DFT results

Q: What does DFT (r2SCAN) give for Ba₂Cu₄Te₄O₁₁Cl₄ (P1̄)?
A: The effective mass of holes at 12° to the b-axis is 15 m₀.

Task: estimate the r²SCAN+U+rVV10 result for Cs2Cu(SO4)2·6H2O (P21/c).
Answer: volume per atom 11.3 Å³ per atom
Experimentally, it has a volume of 11.78 Å³/atom (293 K, diffraction).